r²SCAN+rVV10 gives SrPt4Bi12 (space group Im-3) an average QTAIM charge of Sr of 1.39 e, an average QTAIM charge of Pt of -0.89 e and an average QTAIM charge of Bi of 0.18 e.
DFT-r2SCAN gives WRe2S2Se4 (space group Cm) (remark: doubtful: the gap is so narrow that the bands may be inverted) a harmonic mean of the directional hole effective masses of 1.455 m_e.
DFT-r2SCAN gives ordered PbZr0.8Ti0.2O3 (space group Cm) (remark: signs depend on the cell's orientation) a r11 (electronic contribution) of 0.86 pm/V, a r53 (electronic contribution) of 0.66 pm/V, a r33 (electronic contribution) of -0.24 pm/V, a r42 (electronic contribution) of -0.36 pm/V, a r23 (electronic contribution) of -0.36 pm/V and a r31 (electronic contribution) of 0.63 pm/V.
DFT-r2SCAN predicts that Ca2Ni6P3 (space group P-62m) has a hyperbolic bandwidth of 0.00 eV and an absorptive part ε2 of the interband dielectric function averaged from 800 to 2500 nm of 37.
DFT-r2SCAN gives Hg(OH)F (space group P212121) an rms displacement u_rms of H along [100] at T = 298 K of 0.149 Å, an rms vibrational amplitude of H in the b direction at 298 K of 0.182 Å, an rms vibrational amplitude of hydrogen in the c direction at 298 K of 0.169 Å, an rms displacement u_rms of F along [100] at T = 298 K of 0.129 Å, an rms vibrational amplitude of F in the b direction at 298 K of 0.165 Å and an rms vibrational amplitude of fluorine in the c direction at 298 K of 0.156 Å.
DFT-r2SCAN gives LaCu2HgSi (space group I4mm) a density of 8.568 g/cm^3, an average nearest-neighbour interatomic distance of 2.582 Å, a lattice parameter a of 4.309 Å, a c-axis lattice parameter of 10.33 Å and an avg. NN distance at the Cu site (4 neighbors) of 2.505 Å.
evGW0@r²SCAN predicts that YNbSe4 (space group I41/a) has a calculated band-gap energy of 1.4 eV.
DFT-r2SCAN predicts that Fe5Ir (space group Cmmm) has a density of 10.6 g/cm^3.
r²SCAN+rVV10 predicts that Ni2MnTe3 (space group P21/m) has a Mn-site Vzz of -1.44 ×10²¹ V/m², an EFG asymmetry (Mn) of 0.89, a size of the Mn NMR quadrupolar coupling CQ of 11.5 MHz and a highest pure quadrupole resonance frequency of manganese of 3.09 MHz.
DFT-r2SCAN predicts that the dilute limit of Pd doping in L12 Cu3Al (remark: it replaces Cu) has a dissolution energy at saturation of 0.44 eV and a solute relaxation volume of 3.8 Å³ per solute atom.
DFT-r2SCAN predicts that La8Si5Sb (space group I-4) has a C11 of 97.6 GPa, a C12 of 28.6 GPa, a C13 of 29.0 GPa, a C33 of 105 GPa, a C44 of 26.2 GPa and a C66 of 24.9 GPa.
an estimate of Ce³⁺'s light (r²SCAN+U ΔSCF and a learned potential's force constants) predicts that Sr2SiO4 (space group Pnma) has a predicted Stokes shift ΔS of the Ce³⁺ activator of 0.49 eV and an estimated FWHM of each of the two Ce³⁺ emission bands at 300 K of 289 meV.
DFT-r2SCAN predicts that Ni4RuPt3 (space group C2/m) has a d ln M/d ln V of 2.01 and an inverse volume compressibility of 223 GPa.
linear response in r²SCAN predicts that HfTa2Nb5 (space group P4/mmm) has an electron-phonon coupling constant λ of 1.66.
DFT-r2SCAN predicts that Sc3RhAl2 (space group P4/mmm) has a 3d orbital population per Sc atom (occupied states) of 1.9, a Sc 3d-band center vs. EF (occupied states) of -2.10 eV, a 4d orbital population per Rh atom (occupied states) of 8.4, a Rh 4d-band center vs. EF (occupied states) of -2.87 eV, a 3p orbital population per Al atom (occupied states) of 2.4 and an Al 3p-band center vs. EF (occupied states) of -2.60 eV.
SOGGA predicts that PtCu3Al4 (space group P4/mmm) has a softest optical mode frequency at q = 0 (negative if unstable) of 77.62 cm-1.
DFT-r2SCAN predicts that La2PtPb3 (space group Imm2) has a softest optical mode frequency at q = 0 (negative if unstable) of -33.79 cm-1.
r²SCAN+U+rVV10 shifted to the HSE06 gap predicts that TlGe2VBr8 (space group P-3) has a calculated offset of the absorption onset above the band gap of 0.02 eV, a direct optical absorption onset E_onset at 10 μm⁻¹ of 4.12 eV, an α_direct at λ = 589 nm of 0.00 per μm and an ideal solar cell efficiency for a 0.5 μm thick absorber with direct absorption only of 16.1 %.
r²SCAN + SOC predicts that C12H17N3O7 (space group P-1) has a r²SCAN energy gap with spin-orbit interaction of 2.50 eV.
DFT-HSE06 gives Cs2SnSe3 (space group C2/m) a ΔEf of -1.0 eV atom⁻¹.
r²SCAN+U gives Fe3(PO4)2·4H2O (space group P21/c) a C46 of -5.0 GPa.
PBEsol + SOC gives Hf3N (space group P6322) a plasma energy ħω_p along a of 1.6 eV and a plasma energy along the c axis of 2.8 eV.
r²SCAN+rVV10 predicts that LiCr2TiSe6 (space group P-3m1) has an EFG asymmetry (Ti) of 0.00, a size of the Ti NMR quadrupolar coupling CQ of 10.2 MHz and a highest pure quadrupole resonance frequency of titanium of 2.19 MHz.
r²SCAN+rVV10 with HSE06 band edges predicts that I-42m Cu2CdSnTe4(101) on F-43m ZnS(110) has a valence band step from ZnS to Cu2CdSnTe4 of 1.19 eV and a conduction band step from ZnS to Cu2CdSnTe4 of -1.70 eV.
r²SCAN+rVV10 gives Rb4Sc3PuTe8 (space group R-3m) a valence-band hole effective mass within the ab plane of 0.41 m_e and a c-axis hole mass mh,c of 5.4 m_e.
vdW-DF-C09 predicts that Na3Pd (space group I4/mmm) has a DOS within ~0.2 eV of EF of 0.344 states/eV per atom and an average Fermi velocity of 6.745 10⁵ m/s.
DFT-r2SCAN predicts that a native oxygen interstitial next to sulfur at the oxygen position in β-gallium(III) oxide (space group C2/m) (remark: S_O–O_i(+2) has rearranged away from the named sites) has a (2+/0) defect level above the top of the valence band of 1.30 eV.
DFT-HSE06 gives a missing silicon atom in Ca3SiO (space group Imma) (remark: further charges may be stable) a (2+/+) defect level above the top of the valence band of 0.58 eV, a (2+/+) defect level below the bottom of the conduction band of 0.01 eV, a (+/0) defect level above the top of the valence band of 0.59 eV and a (+/0) defect level below the bottom of the conduction band of 0.00 eV.
r²SCAN shifted to the HSE06 gap + SOC gives Sr4HgSn2 (space group R-3m) a no(589 nm) of 3.22 and a refractive index nc at 589 nm of 3.29.
DFT-r2SCAN gives Ti2FeNiPd2Al2 (space group P-4m2) an Al-site Vzz of -0.29 ×10²¹ V/m², an EFG asymmetry (Al) of 0.82, a size of the Al NMR quadrupolar coupling CQ of 1.03 MHz and a highest pure quadrupole resonance frequency of aluminum of 0.281 MHz.
DFT-r2SCAN predicts that Zr2AuGa (space group P4/mmm) has a hyperbolic bandwidth of 0.00 eV and an absorptive part ε2 of the interband dielectric function averaged from 800 to 2500 nm of 34.
DFT-r2SCAN predicts that LaNi4Sb2 (space group P42/mnm) has a N_5d(EF) of La in states/(eV·La atom) of 0.52, a N_4f(EF) of La in states/(eV·La atom) of 0.074, a N_3d(EF) of Ni in states/(eV·Ni atom) of 0.98, a N_5s(EF) of Sb in states/(eV·Sb atom) of 0.026 and a N_5p(EF) of Sb in states/(eV·Sb atom) of 0.39.